Simulation summary

r2SCAN predicts that SrAl4Sb2O12 (space group I4/m, No. 87) has an energy of formation of -2.73 eV/atom. r²SCAN+U+rVV10 gives Fe2RhI8 (space group Cm, No. 8) an energy of formation of -0.26 eV/atom. r2SCAN predicts that Na4Be3O5 (space group C2/c, No. 15) has an energy of formation of -2.21 eV/atom. r²SCAN+rVV10 predicts that HgAl2Te4 (space group I-4, No. 82) has an energy of formation of -0.46 eV/atom. r2SCAN predicts that Zn2Ga3Al6 (space group R-3m, No. 166) has an energy of formation of 0.07 eV/atom. r2SCAN gives Pd2CuSn (space group P4/mmm, No. 123) an energy of formation of -0.35 eV/atom. Experiment gives Pt2Si (I4/mmm) a formation enthalpy of -190 kJ/mol (298.15 K, calorimetry). MS2 gives alpha-Pt2Si an energy of formation of -0.63 eV/atom. r2SCAN predicts that Hf2TiAl (space group Pmma) has an energy of formation of -0.20 eV/atom. r2SCAN gives Ba4ZnO (space group Cmcm) an energy of formation of -0.96 eV/atom. revTPSS gives TaRu (space group P2/m, No. 10) an energy of formation of -0.36 eV/atom. LDA gives Ga7N3SbAs3 (space group R3) (remark: doubtful: it includes the strain energy of another functional's geometry) an energy of formation of -0.33 eV/atom. r²SCAN+rVV10 gives Ti2OSe2 (space group P4/mmm, No. 123) an energy of formation of -1.75 eV/atom. r²SCAN+rVV10 gives Y6C2N (space group C2/m, No. 12) an energy of formation of -0.72 eV/atom. r2SCAN gives Zr2TiB2 (space group P4/mbm) an energy of formation of -0.60 eV/atom. MACE-MPA-0 (machine-learned potential) predicts that Pb2Cd2BeSe5 (space group Cm, No. 8) has an energy of formation of -0.53 eV/atom. As measured, KWF6 (phase not stated) has a formation enthalpy of -2224 kJ/mol, or -2.881 eV/atom (single crystal). r²SCAN+U predicts that KWF6 (space group Immm) has an energy of formation of -2.93 eV/atom.